[PBEsol+D3] CsRbPb2Cl6 in Pmn21, on the lattice of CsRbPb2Br6: calculated smallest direct gap = 3.373 eV
[r2SCAN meta-GGA] KIr2F11 in I4/mcm: energy above hull = 17 meV/atom, cohesive energy = 3.66 eV/atom, density = 4.40 g/cm³, formation energy with spin-orbit coupling = -1.917 eV/atom
[r2SCAN with HSE06 band edges] Ga4SiO8 in C2/m, interstitial O: transition level above valence band (+1/0) = 1.80 eV, transition level below conduction band (+1/0) = 2.79 eV, transition level above valence band (0/-2) = 2.12 eV, transition level below conduction band (0/-2) = 2.48 eV
[r2SCAN meta-GGA] Fe-Ni-Pd compound Fe6Ni5Pd in Cmmm, no. 65: shear modulus = 78.0 GPa, Young's modulus = 206 GPa, Poisson ratio = 0.32, density = 8.78 g/cm³, hydrostatic bulk modulus = 192 GPa, universal anisotropy index = 2.0
[r2SCAN meta-GGA] Na2Hf8C5N18 in R-3m, no. 166: net moment = 0.00 μB per atom
[r2SCAN meta-GGA] CeThPu2P4 (cerium thorium plutonium phosphide) in P2/m, no. 10: nearest neighbours (Pu–P) = 2.88 Å, nearest neighbours (Th–P) = 2.92 Å, nearest neighbours (Ce–P) = 2.93 Å
[r2SCAN+rVV10, against HSE06's band edges] gallium(III) telluride in Cc, no. 9, Sb incorporated on the Te sublattice: defect's deepest level, from the nearer band edge = 0.25 eV, defect's donor level, below the conduction-band bottom = 1.32 eV, defect's acceptor level, above the valence-band top = 0.25 eV, defect's classical barrier to capture = 0.69 eV, peak energy of the acceptor's emission = 0.84 eV
[r2SCAN with HSE06 band edges] crystalline Ti3AlN4/a-HfSiO4 stack, with 4.5 O/nm² at the interface (remark: a learned potential made the glass; doubtful): hole barrier = 3.576 eV
[r2SCAN+rVV10 shifted to the HSE06 gap] K2NpPu2S6 (potassium neptunium plutonium sulfide) in C2/m, no. 12: refractive index at 589 nm (nearly perpendicular to the ab plane) = 2.10, refractive index at 589 nm (at 3° from a) = 3.15, refractive index at 589 nm (along b) = 3.31
[r2SCAN+DMFT at 600 K with a fixed double counting] Nb3V2Te4 (niobium vanadium telluride) in C2/m, no. 12, double counting: fixed, bands: r2scan, kelvin: 600: magnetic ions' share of the states at the poorer edge of the gap by DMFT, taken as 0 if there is no gap or a wide band sets it = 0.00 %
[HSE06 hybrid DFT] LuCu6N8 (lutetium copper nitride) in Fm-3m, no. 225: net moment = 0.20 μB per atom
[DFT (PBEsol)] Pb5SnS3Te3 in P3m1: energy of formation = -0.43 eV per atom
[HSE06 hybrid DFT] ZnCd6Se3Te4 in P1, no. 1, neutral Te self-interstitial, 28-atom supercell: calculated widest gap near the Fermi level = 1.206 eV, calculated gap between filled and empty levels = 1.206 eV
[DFT (PBEsol)] TiGe (titanium germanide) in P6_3/mmc, no. 194: density of states within about 0.2 eV of the Fermi level = 0.282 states/eV per atom, mean Fermi velocity = 3.327 10⁵ m/s
[r2SCAN+U+rVV10] Rb2WOF6 in Cm: volume = 20.1 Å³ per atom
[r2SCAN meta-GGA] berthierite (FeSb2S4) in Pnma, no. 62: energy above hull = 37 meV/atom, cohesive energy = 3.42 eV/atom, density = 4.54 g/cm³, formation energy with spin-orbit coupling = -0.336 eV/atom [lab value: density 4.66 g/cm³ (berthierite, calculated from cell data, X-ray cell), formation enthalpy -256.2 kJ/mol (298.15 K, critical compilation of equilibrium and calorimetric data)]
[r2SCAN+U] AgNiGaF6 (silver nickel gallium fluoride) in P-31c, no. 163: magnetisation = 0.19 T
[DFT (PBEsol)] V-Ru-Co-Al compound VRuCoAl in P4mm, no. 99: longitudinal speed of sound in a polycrystal = 6.811 km/s, transverse speed of sound in a polycrystal = 3.710 km/s, elastic Debye temperature = 533.0 K
[r2SCAN meta-GGA] Rb2K3OsO6 in C2/m: Neel temperature = 31 K, mean field temperature = 44 K, Curie Weiss temperature = 6.1 K, magnon bandwidth = 36 meV, fastest magnon speed = 11 km/s, slowest magnon speed = 4.3 km/s
[r2SCAN with HSE06 band edges] kyawthuite (bismuth antimonate), vacant Sb site: unpaired electrons (charge +3) = 0.00, unpaired electrons (charge +2) = 1, unpaired electrons (charge +1) = 0.00, unpaired electrons (charge -1) = 0.00, unpaired electrons (charge -2) = 1, unpaired electrons (charge -3) = 0.00
[r2SCAN+rVV10] alpha-indium(I) chloride: energy above hull = 3 meV/atom, cohesive energy = 2.99 eV/atom, density = 4.45 g/cm³ [lab value: cohesive energy 2.95 eV per atom, density 4.19 g/cm³ (yellow form)]
[r2SCAN meta-GGA] half-Heusler hafnium nickel tin: electron Frohlich coupling = 0.198, electron polaron binding = 6.1 meV, electron polaron mass = 0.58 m_e, hole Frohlich coupling = 0.239, hole polaron binding = 7.4 meV, mean longitudinal polar phonon = 31 meV
[r2SCAN+U] calcium manganese pyrophosphate in P-1, no. 2, at a temperature of 300 K: lattice thermal conductivity within one 100 nm grain (a) = 2.1 W/(m K), lattice thermal conductivity within one 100 nm grain (b) = 1.8 W/(m K), lattice thermal conductivity within one 100 nm grain (c) = 2.3 W/(m K)
[DFT (PBEsol)] Cs2BeSi (cesium beryllium silicide) in Cmcm, no. 63: calculated band gap = 0.68 eV
[SevenNet-0 (machine-learned potential)] V-Pd-Cu-Au compound V6Pd2CuAu in Amm2, no. 38, -3% uniaxial deformation along [001]: volume = 13.8 Å³ per atom
[r2SCAN meta-GGA] famatinite-type In0.25Ga0.75P, neutral P antisite on the Ga site (site 1 of 2), 32-atom supercell: calculated widest gap near the Fermi level = 0.462 eV, calculated gap between filled and empty levels = 0.000 eV
[r2SCAN+rVV10] K3La2TbSe6 in C2/m: mean electron mass = 0.62 electron masses
[r2SCAN meta-GGA] Ba4Ga5 in P63/mmc: shear modulus = 23.3 GPa, Young's modulus = 55.6 GPa, Poisson ratio = 0.19, density = 5.43 g/cm³, hydrostatic bulk modulus = 30.2 GPa, universal anisotropy index = 0.04
[HSE06 + spin-orbit coupling] ZrBeSi (zirconium beryllium silicide) in P6_3/mmc, no. 194: undoped conductivity over relaxation time (300 K) = 110 ×10¹⁸ per Ω m s, undoped conductivity over relaxation time (600 K) = 130 ×10¹⁸ per Ω m s, undoped conductivity over relaxation time (900 K) = 150 ×10¹⁸ per Ω m s
[r2SCAN meta-GGA] Sc-Mg-Rh-Ga compound ScMgRh2Ga2 in P-3m1, no. 164: quadrupole coupling size (Mg) = 6.56 MHz, highest NQR line (Mg) = 1.97 MHz, field gradient Vzz (Rh) = 5.28 ×10²¹ V/m², field gradient's asymmetry (Rh) = 0.00, field gradient Vzz (Ga) = 7.60 ×10²¹ V/m², field gradient's asymmetry (Ga) = 0.00
[r2SCAN meta-GGA] ScSr2SbO6 in P2_1/c, no. 14, at a temperature of 300 K: lattice thermal conductivity = 3.5 W/(m K), isotopically pure lattice thermal conductivity = 3.5 W/(m K), lattice thermal conductivity in 100 nm grains = 2.7 W/(m K), lattice thermal diffusivity = 1.4 mm²/s, isochoric heat capacity = 2.53 MJ/(m³ K), heat capacity weighted anharmonic linewidth percent of frequency = 2.5
[r2SCAN meta-GGA] Y2Cu2Te (yttrium copper telluride) in P-6m2, no. 187: electron phonon coupling lambda = 0.42, three lowest branches share of lambda = 42 %, superconducting temperature = 0.26 K, superconducting temperature anisotropic = 0.34 K, superconducting temperature by McMillan's formula = 0.32 K, superconducting temperature by Allen and Dynes formula = 0.32 K